ordered Cd0.5Zn0.5SiAs2 [I-4, tetragonal] by r2SCAN -> calculated electronic band gap 1.3 eV
Sr2P7Cl [C2/c, monoclinic] by r2SCAN+rVV10 -> energy above the hull (EAH) 2 meV/atom, cohesive energy 3.93 eV per atom, crystallographic density Dx 2.93 g/cc
Ag3GaSiO5 [P-1, triclinic] by r2SCAN -> calculated direct band gap 0.10 eV
Cu5Co2PtNi6 [Cm] by r2SCAN -> average DOS within approximately ±0.4 eV of the Fermi level 0.899 states/eV per atom, spin polarisation near the Fermi level -63.63 %, largest atomic spin magnetic moment 2.005 μ_B
Mn3Ga4 [Immm, orthorhombic] by r2SCAN -> magnetic moment per atom 1.5 μB per atom
NaMgAlB26C6N20 [P3, trigonal] by HSE06 -> calculated electronic band gap 0.1 eV
hexagonal Li2Ca by r2SCAN -> single-crystal elastic constant C11 26.5 GPa, single-crystal elastic constant C12 11.6 GPa, single-crystal elastic constant C13 9.3 GPa, single-crystal elastic constant C33 27.9 GPa, single-crystal elastic constant C44 8.5 GPa
Ti3Ni3PtP4 [Cm] by r2SCAN -> cell volume per atom 15 A^3/atom
KNa2O(OH) [I4mm], interstitial O by r2SCAN with HSE06 band edges (remark: further charges may be stable) -> (0/2−) charge transition level above the VBM 2.65 eV, (0/2−) charge transition level below the CBM 1.20 eV
dimorphite (tetraarsenic trisulfide), at 0.5 GPa by rev-vdW-DF2 -> calculated smallest direct gap 1.582 eV
orthorhombic silicon disulfide, S 2p3/2 core level by HSE06 -> binding energy with respect to the top of the valence band 160.78 eV
AgCuZnSiTe4 [I-4, tetragonal], lithium incorporated on the zinc sublattice, optimal growth conditions for forming the defect by r2SCAN+rVV10 with HSE06 band edges -> defect formation energy E^f for a mid-gap Fermi level -0.17 eV
Zn2Sn3O8 [C2/m], at 300 K by r2SCAN -> κ-weighted median phonon group velocity for transport along the least conductive direction 2.0 km/s, κ-weighted median phonon lifetime for transport along the least conductive direction 78 ps
SrNbAsO6 [P312, trigonal] by r2SCAN -> rigidity modulus 47.9 GPa, Young's modulus E 125 GPa, Poisson's coefficient ν 0.31, crystallographic density Dx 4.79 g/cc, bulk modulus under hydrostatic loading 98.0 GPa, elastic anisotropy index Aᵁ 1.5
Ba3MgAg3 [C2/m, monoclinic] by r2SCAN -> cell volume per atom 34 A^3/atom
amorphous Ge24As20Te56 by r2SCAN+rVV10 (remark: a learned potential made the glass) -> harmonic heat capacity at 500 K 0.237 J/(g K), harmonic heat capacity at 600 K 0.238 J/(g K)
CuInBi [P63mc, hexagonal] by PET-OMAD-S (machine-learned potential) -> cell volume per atom 23 A^3/atom
Ba(NH3)2(BH4)2 [Pnc2] by r2SCAN+rVV10 -> Ba 5p orbital occupancy per atom 6.0, band center ε_5p − E_VBM of occupied Ba states -10.28 eV, B 2p orbital occupancy per atom 2.9, band center ε_2p − E_VBM of occupied B states -1.13 eV, N 2p orbital occupancy per atom 4.4, band center ε_2p − E_VBM of occupied N states -3.39 eV
hexagonal tungsten trioxide [P6/mmm, hexagonal], holes by HSE06 + spin-orbit coupling -> thermopower at 600 K for a doping level of 1e+18 cm⁻³ 779 uV/K, thermopower at 600 K for a doping level of 1e+19 cm⁻³ 581 uV/K, thermopower at 600 K for a doping level of 1e+20 cm⁻³ 383 uV/K, thermopower at 600 K for a doping level of 1e+21 cm⁻³ 185 uV/K
A15 Ti3Sb, (001)-plane biaxial strain: -2.4% by PET-OMat-S (machine-learned potential) -> cell volume per atom 17 A^3/atom; vs experiment: unstrained Ti3Sb (Pm-3n): volume = 17.76 Å³/atom (diffraction)
Ti2Zn2C [R-3m, rhombohedral] by r2SCAN -> reflectivity (450 nm) 53 %, reflectivity (550 nm) 62 %, reflectivity (633 nm) 64 %, reflectivity (650 nm) 65 %
BaCa2ZnO4 [Cmmm, orthorhombic] by PBEsol -> transverse acoustic velocity vT in polycrystalline form 2.446 km/s, elastic Debye temperature θD 339.2 K
HfMnRu2 [P4/mmm] by r2SCAN -> Hf magnetic moment -0.05 μ_B, Mn magnetic moment 3.69 μ_B, Ru magnetic moment -0.07 μ_B
VW3 [Immm], -2.4% biaxial strain in the (010) plane by r2SCAN -> distance from vanadium to the furthest atom in its first coordination sphere 2.731 Å, lattice strain Δd/d0 of the (010) planes 2.327 %